First-principles data

Sb1 Sc2 Se1 (space group R-3m); DFT (r2SCAN); stiffness coefficient c11 132 GPa; stiffness coefficient c12 37.9 GPa; stiffness coefficient c13 55.7 GPa; stiffness coefficient c33 124 GPa; stiffness coefficient c44 63.3 GPa; stiffness coefficient c14 18.0 GPa
L12 MnNi3 (space group Pm-3m), -1% uniaxial strain along [001]; HISS; volume 12 Å^3/atom; vs expt.: unstrained MnNi3 (Pm-3m): volume = 11.60 Å³/atom (diffraction)
(100) As1 Sr1 surface (space group Immm), film thickness 9.1 Å; HISS; E_vac − E_CBM 2.3 eV
chalcopyrite ZnGeAs2 (space group I-42d), uniaxial strain ∥ [100]: +1.6%; MACE-MPA-0 (machine-learned potential); strain energy 0.941 meV/atom; uniaxial stress σ (positive in tension) 0.812 GPa
Pd2 Pt1 Y5 (space group I4/mcm); DFT (r2SCAN); Y 4d partial density of states at the Fermi level per eV per Y atom 1.22; Pd 4d partial density of states at the Fermi level per eV per Pd atom 0.15; Pt 5d partial density of states at the Fermi level per eV per Pt atom 0.20
elpasolite Rb2KHoF6 (space group Fm-3m), n-type carriers; r2SCAN + spin-orbit coupling; thermopower at 900 K for a doping level of 1e+18 cm⁻³ -555 μV K⁻¹; thermopower at 900 K for a doping level of 1e+19 cm⁻³ -358 μV K⁻¹; thermopower at 900 K for a doping level of 1e+20 cm⁻³ -172 μV K⁻¹
C8H4ClNO2 (space group Pna21); r2SCAN+rVV10; energy separation between the two highest valence bands 0.00 eV
(SnO2)0.69(WO3)0.16(ZnO)0.15 glass; r2SCAN+rVV10 (remark: a learned potential made the glass); density 6.37 g/cm3
ZnGa2Se4 (space group P-42m); DFT (PBEsol); lowest optical-branch frequency at the BZ center (negative for an imaginary mode) 72.74 cm-1
Ba2 Cr1 In1 Te5 (space group Cmc21); r2SCAN+rVV10; modulus of the Cr atomic spin moment with SO coupling 3.33 Bohr magnetons
H2 Np2 S1 Te1 (space group P-3m1); DFT (r2SCAN); magnetic moment 0.0 μB/atom
Al1 Ca2 Ga1 O5 (space group Cmc21); DFT (r2SCAN); formation energy per atom -2.9 eV/atom